antifluorite beryllium carbide (Be2C) / first-order quasi-harmonic phonons in HSE06 (with r²SCAN's k-mesh correction) / average linear thermal expansion coefficient at 300 K (HSE06): 6.7 ppm/°C / linear expansion coefficient α averaged over 300–1000 K with the HSE06 hybrid functional: 10.5 ppm/°C / mode-averaged Gruneisen parameter ⟨γ⟩ from HSE06 at T = 300 K: 1.31 / isochoric temperature derivative of pressure at 300 K from the HSE06 hybrid functional: 4.08 MPa/K / Reuss bulk modulus B_R at 300 K (HSE06): 202.1 GPa / constant-pressure heat capacity C_p at 300 K (HSE06): 38.1 J/(mol K); vs experimental value: linear thermal expansion coefficient 10.1 10⁻⁶/K (antifluorite, 298 to 773 K), heat capacity 10.34 cal/(mol K) (298.15 K)
ordered Mg₀.₂₅Cd₀.₅Zn₀.₂₅Se (I4̄, no. 82) / first-order quasi-harmonic phonons in HSE06 (with r²SCAN's k-mesh correction) / average linear thermal expansion coefficient at 300 K (HSE06): 6.5 ppm/°C / linear expansion coefficient α averaged over 300–1000 K with the HSE06 hybrid functional: 7.0 ppm/°C / mode-averaged Gruneisen parameter ⟨γ⟩ from HSE06 at T = 300 K: 0.69 / isochoric temperature derivative of pressure at 300 K from the HSE06 hybrid functional: 1.01 MPa/K / Reuss bulk modulus B_R at 300 K (HSE06): 51.2 GPa / constant-pressure heat capacity C_p at 300 K (HSE06): 47.6 J/(mol K)
Mg₂GeO₄ (magnesium orthogermanate) (I4̄2d, no. 122) / first-order quasi-harmonic phonons in HSE06 (with r²SCAN's k-mesh correction) / average linear thermal expansion coefficient at 300 K (HSE06): 2.0 ppm/°C / linear expansion coefficient α averaged over 300–1000 K with the HSE06 hybrid functional: 3.7 ppm/°C / mode-averaged Gruneisen parameter ⟨γ⟩ from HSE06 at T = 300 K: 0.27 / isochoric temperature derivative of pressure at 300 K from the HSE06 hybrid functional: 0.65 MPa/K / Reuss bulk modulus B_R at 300 K (HSE06): 107.9 GPa / constant-pressure heat capacity C_p at 300 K (HSE06): 124.6 J/(mol K); vs experimental value: Mg2GeO4 (olivine, Pnma): bulk modulus 122.6 GPa (298 K)
fcc copper (Cu) / first-order quasi-harmonic phonons in HSE06 (with r²SCAN's k-mesh correction) / average linear thermal expansion coefficient at 300 K (HSE06): 18.0 ppm/°C / linear expansion coefficient α averaged over 300–1000 K with the HSE06 hybrid functional: 18.7 ppm/°C / mode-averaged Gruneisen parameter ⟨γ⟩ from HSE06 at T = 300 K: 2.04 / isochoric temperature derivative of pressure at 300 K from the HSE06 hybrid functional: 6.71 MPa/K / Reuss bulk modulus B_R at 300 K (HSE06): 117.8 GPa / constant-pressure heat capacity C_p at 300 K (HSE06): 24.7 J/(mol K); vs experimental value: linear thermal expansion coefficient 17 10⁻⁶/K (mean value), Grüneisen parameter 2 (fcc), bulk modulus 137 GPa, heat capacity 24.8 J/(mol K) (fcc, 293 K)
Sc2NiIn8 (P4/mmm) / first-order quasi-harmonic phonons in HSE06 (with r²SCAN's k-mesh correction) / average linear thermal expansion coefficient at 300 K (HSE06): 18.6 ppm/°C / mode-averaged Gruneisen parameter ⟨γ⟩ from HSE06 at T = 300 K: 2.02 / isochoric temperature derivative of pressure at 300 K from the HSE06 hybrid functional: 3.75 MPa/K / Reuss bulk modulus B_R at 300 K (HSE06): 63.8 GPa / constant-pressure heat capacity C_p at 300 K (HSE06): 278 J/(mol K) / mean atomic volume at 300 K from the HSE06 hybrid functional with lattice vibrations included: 22.15 Å^3/atom
spinel zinc rhodium oxide (ZnRh2O4) / first-order quasi-harmonic phonons in HSE06 (with r²SCAN's k-mesh correction) / average linear thermal expansion coefficient at 300 K (HSE06): 4.9 ppm/°C / linear expansion coefficient α averaged over 300–1000 K with the HSE06 hybrid functional: 6.3 ppm/°C / mode-averaged Gruneisen parameter ⟨γ⟩ from HSE06 at T = 300 K: 1.08 / isochoric temperature derivative of pressure at 300 K from the HSE06 hybrid functional: 2.96 MPa/K / Reuss bulk modulus B_R at 300 K (HSE06): 199.1 GPa / constant-pressure heat capacity C_p at 300 K (HSE06): 127.4 J/(mol K)
CaYCu₄Si₄ (P4/mmm, no. 123) / first-order quasi-harmonic phonons in HSE06 (with r²SCAN's k-mesh correction) / average linear thermal expansion coefficient at 300 K (HSE06): 12.9 ppm/°C / linear expansion coefficient α averaged over 300–1000 K with the HSE06 hybrid functional: 13.8 ppm/°C / mode-averaged Gruneisen parameter ⟨γ⟩ from HSE06 at T = 300 K: 1.68 / isochoric temperature derivative of pressure at 300 K from the HSE06 hybrid functional: 3.95 MPa/K / Reuss bulk modulus B_R at 300 K (HSE06): 99.4 GPa / constant-pressure heat capacity C_p at 300 K (HSE06): 232 J/(mol K)
ZnAl₂GeN₄ (Pmn2₁, no. 31) / first-order quasi-harmonic phonons in HSE06 (with r²SCAN's k-mesh correction) / average linear thermal expansion coefficient at 300 K (HSE06): 3.6 ppm/°C / linear expansion coefficient α averaged over 300–1000 K with the HSE06 hybrid functional: 5.3 ppm/°C / mode-averaged Gruneisen parameter ⟨γ⟩ from HSE06 at T = 300 K: 0.86 / isochoric temperature derivative of pressure at 300 K from the HSE06 hybrid functional: 2.12 MPa/K / Reuss bulk modulus B_R at 300 K (HSE06): 194.3 GPa / constant-pressure heat capacity C_p at 300 K (HSE06): 130.4 J/(mol K)
Ga₄SbSi₃P₃N₁₂ (P4̄3n, no. 218) / first-order quasi-harmonic phonons in HSE06 (with r²SCAN's k-mesh correction) / average linear thermal expansion coefficient at 300 K (HSE06): 2.0 ppm/°C / linear expansion coefficient α averaged over 300–1000 K with the HSE06 hybrid functional: 3.3 ppm/°C / mode-averaged Gruneisen parameter ⟨γ⟩ from HSE06 at T = 300 K: 0.54 / isochoric temperature derivative of pressure at 300 K from the HSE06 hybrid functional: 1.05 MPa/K / Reuss bulk modulus B_R at 300 K (HSE06): 173.8 GPa / constant-pressure heat capacity C_p at 300 K (HSE06): 345 J/(mol K)
ZrSnO₄ (Cmmm, no. 65) / first-order quasi-harmonic phonons in HSE06 (with r²SCAN's k-mesh correction) / average linear thermal expansion coefficient at 300 K (HSE06): 3.3 ppm/°C / linear expansion coefficient α averaged over 300–1000 K with the HSE06 hybrid functional: 4.5 ppm/°C / mode-averaged Gruneisen parameter ⟨γ⟩ from HSE06 at T = 300 K: 0.80 / isochoric temperature derivative of pressure at 300 K from the HSE06 hybrid functional: 2.02 MPa/K / Reuss bulk modulus B_R at 300 K (HSE06): 202.7 GPa / constant-pressure heat capacity C_p at 300 K (HSE06): 114.0 J/(mol K)
Lu2WO6 (P2/c) / first-order quasi-harmonic phonons in HSE06 (with r²SCAN's k-mesh correction) / average linear thermal expansion coefficient at 300 K (HSE06): 7.8 ppm/°C / linear expansion coefficient α averaged over 300–1000 K with the HSE06 hybrid functional: 9.0 ppm/°C / mode-averaged Gruneisen parameter ⟨γ⟩ from HSE06 at T = 300 K: 1.50 / isochoric temperature derivative of pressure at 300 K from the HSE06 hybrid functional: 3.92 MPa/K / Reuss bulk modulus B_R at 300 K (HSE06): 164.5 GPa / constant-pressure heat capacity C_p at 300 K (HSE06): 172.8 J/(mol K)
MgZn3O4 (Cm) / first-order quasi-harmonic phonons in HSE06 (with r²SCAN's k-mesh correction) / average linear thermal expansion coefficient at 300 K (HSE06): 4.9 ppm/°C / linear expansion coefficient α averaged over 300–1000 K with the HSE06 hybrid functional: 6.6 ppm/°C / mode-averaged Gruneisen parameter ⟨γ⟩ from HSE06 at T = 300 K: 0.74 / isochoric temperature derivative of pressure at 300 K from the HSE06 hybrid functional: 2.00 MPa/K / Reuss bulk modulus B_R at 300 K (HSE06): 135.3 GPa / constant-pressure heat capacity C_p at 300 K (HSE06): 156.8 J/(mol K)